{"compound": "tetragonal NbAs(001) on orthorhombic NiSi(001)", "method": "r²SCAN+rVV10", "shortest nearest-neighbour distance across the interface [angstrom]": 2.44}
{"compound": "rhombohedral strontium calcium arsenide (SrCa8As6)", "space_group": "R-3, rhombohedral", "method": "HSE", "calculated Eg^dir [eV]": 2.25, "calculated band gap including spin-orbit coupling [eV]": 2.04}
{"compound": "Ni6Sn2B", "space_group": "Fm-3m", "method": "r²SCAN", "450 nm reflectance [%]": 36, "550 nm reflectance [%]": 46, "633 nm reflectance [%]": 54, "650 nm reflectance [%]": 56}
{"compound": "Mg2CdP2", "space_group": "P3m1", "method": "SCAN", "volume [Å3/atom]": 19.8}
{"compound": "triclinic bismuth tantalate (BiTaO4)", "space_group": "P-1, triclinic", "method": "r²SCAN", "K0 [GPa]": 102}
{"compound": "tetragonal intermetallic Fe4Ni2AlGa", "space_group": "P-4m2, tetragonal", "system": "periodic 1/1 multilayer", "method": "TPSS", "enthalpy of formation [eV atom⁻¹]": -0.26}
{"compound": "monoclinic hafnia", "space_group": "P21/c, monoclinic", "system": "complex of a substitutional W impurity at the Hf site and an O vacancy defect", "method": "PBE0", "remark": "some electrons of W_Hf–v_O(-3) may be the host's own", "(2−/3−) defect level above the top of the valence band [eV]": 5.38}
{"compound": "orthorhombic intermetallic MgZr3Al", "space_group": "Cmcm, orthorhombic", "method": "r²SCAN", "ε1 at 633 nm": 0.28, "absorptive part ε2 of the complex permittivity for 633 nm light": 25}
{"compound": "AuAsO3", "space_group": "C2/m", "method": "GW (G₀W₀@HSE06)", "quasiparticle renormalization factor Z at the VBM": 0.76, "Z(CBM)": 0.78}
{"compound": "hexagonal intermetallic YMgPd", "space_group": "P-62m, hexagonal", "method": "PBEsol+DMFT at 600 K with a fixed double counting, paramagnetic", "DMFT-calculated electronic gap of the paramagnet [eV]": 0.0, "mass enhancement m*/m from DFT+DMFT": 1.00, "DMFT Sommerfeld coefficient per mole of formula units [mJ/(mol K²)]": 5.2, "largest single-axis instantaneous local moment from dynamical mean-field theory [μB]": 0.67, "largest long-time local moment (z component, paramagnetic DMFT) [μB]": 0.01}
{"compound": "orthorhombic intermetallic RbKCdSn", "space_group": "Pmmn, orthorhombic", "method": "r²SCAN", "volume [Å3/atom]": 40.0}
{"compound": "BiSI", "space_group": "C2/m", "measured": "BiSI (Pnma): band gap = 1.63 eV (band-edge photoluminescence peak at room temperature)", "method": "DSH", "calculated bandgap energy [eV]": 2.42}
{"compound": "hexagonal rhenium tetraboride (ReB4)", "space_group": "P63/mmc, hexagonal", "method": "HSE06+D3", "volume [Å3/atom]": 7.7}
{"compound": "triclinic C13H12BF2N3", "space_group": "P-1, triclinic", "method": "r²SCAN+rVV10", "electron band mass [m_0]": 5.30}
{"compound": "tetragonal GdYP2O8", "space_group": "I-4m2, tetragonal", "method": "r²SCAN shifted to the HSE06 gap", "long-wavelength refractive index": 1.69, "electronic part of the relative permittivity (εel)": 2.86, "589 nm refractive index": 1.70, "Δn (long-wavelength limit)": 0.067, "birefringence at 589 nm": 0.069, "Abbe number Vd": 89}
{"compound": "FeV2O4", "space_group": "Fd-3m", "method": "PBE0", "calculated Eg^dir [eV]": 2.95}
{"compound": "trigonal magnesium lead hydride (Mg2PbH6)", "space_group": "P-31m, trigonal", "method": "r²SCAN", "elastic tensor component C13 [GPa]": 29.06, "elastic tensor component C33 [GPa]": 54.67, "elastic tensor component C44 [GPa]": 31.00, "Hill-averaged Poisson ratio": 0.274, "speed of sound (longitudinal, polycrystalline) [km/s]": 4.377, "transverse elastic wave velocity in the polycrystal [km/s]": 2.441}
{"compound": "C6H14Mn2N2O10P2", "space_group": "P21/c", "method": "r²SCAN+rVV10", "E(VB) − E(VB−1) in the spin channel of the valence-band maximum [eV]": 0.00}
{"compound": "hexagonal tantalum ruthenium nitride (Ta2RuN)", "space_group": "P-6m2, hexagonal", "method": "r²SCAN", "electronic density of states near the Fermi level (within about 0.2 eV) [states/eV per atom]": 0.859, "mean Fermi speed [10⁵ m/s]": 2.917, "ħω_p (directional average) [eV]": 4.547, "unscreened plasma energy in the basal plane [eV]": 5.270, "Drude plasma frequency for light polarized along c [eV]": 2.546, "ρ0λ averaged over transport directions [10⁻¹⁶ Ω m²]": 9.286}
{"compound": "tetragonal magnesium nickel manganese oxide (Mg14NiMnO16)", "space_group": "P4/mmm, tetragonal", "system": "T = 600 K", "method": "r²SCAN+U", "frequency ω at which the normalized cumulative κL reaches 50% [cm-1]": 93, "frequency ω at which the normalized cumulative κL reaches 90% [cm-1]": 322}
{"compound": "orthorhombic intermetallic NiCu3Ga", "space_group": "Cmcm, orthorhombic", "method": "r²SCAN", "average Ni Bader charge [e]": -0.16, "average Cu Bader charge [e]": -0.04, "average Ga Bader charge [e]": 0.29}
{"compound": "hexagonal yttrium tin nitride (Y2SnN)", "space_group": "P63/mmc, hexagonal", "method": "r²SCAN", "450 nm reflectance [%]": 54, "550 nm reflectance [%]": 51, "633 nm reflectance [%]": 53, "650 nm reflectance [%]": 54}
{"compound": "hexagonal Au2Ba2AsSb", "space_group": "P-6m2, hexagonal", "method": "GGA-PBEsol", "enthalpy of formation [eV atom⁻¹]": -0.91}
{"compound": "tetragonal intermetallic Zr2Pd2InBi", "space_group": "I-42d, tetragonal", "method": "r²SCAN", "u_rms,∥c(Bi, 298 K) [angstrom]": 0.075, "√⟨u_⊥c²⟩ of Bi at 298 K [angstrom]": 0.073}
{"compound": "rhombohedral bismuth manganese indium oxide (BiMn2InO6)", "space_group": "R3, rhombohedral", "method": "r²SCAN+U", "electron band mass [m_0]": 1.30}
{"compound": "monoclinic hafnium nitride (Hf4N3)", "space_group": "C2/m, monoclinic", "method": "r²SCAN", "interband part of Im ε(ω) at a photon energy of 3 eV": 8.6, "interband part of Im ε(ω) at a photon energy of 5 eV": 8.2}
{"compound": "Cs2CdSn3Se8", "space_group": "P212121", "system": "F on Se's site, site 4a at 0.24 0.63 0.16, in the growth that favours it most", "method": "r²SCAN+rVV10 with HSE06 band edges", "remark": "further charges may be stable", "formation energy for EF in the middle of the band gap [eV]": 0.87}
{"compound": "Ba3SrTi4O10", "space_group": "I4/mmm", "method": "r²SCAN", "volume [Å3/atom]": 14.1}
{"compound": "triclinic intermetallic SrAuIn", "space_group": "P-1, triclinic", "method": "HISS", "volume [Å3/atom]": 27.0}
{"compound": "rhombohedral scandium molybdenum sulfide (Sc2MoS)", "space_group": "R-3m, rhombohedral", "method": "r²SCAN", "theoretical density [g/cm³]": 4.842, "nearest-neighbor distance averaged over all atoms [angstrom]": 2.664, "a [angstrom]": 3.337, "c-axis length [angstrom]": 23.24, "average distance from the Mo site to its 6 nearest neighbors [angstrom]": 2.880}
{"compound": "tetragonal lanthanum iron phosphide (LaFe2P2)", "space_group": "I4/mmm, tetragonal", "system": "at a pressure of 6 GPa", "measured": "LaFe2P2 (I4/mmm) at ambient pressure: band gap = 0 eV (a metal, no gap)", "method": "HSE", "calculated bandgap energy [eV]": 0.00}
{"compound": "cubic Ni-I boracite (Ni3B7O13I)", "method": "r²SCAN+U", "K0 [GPa]": 171}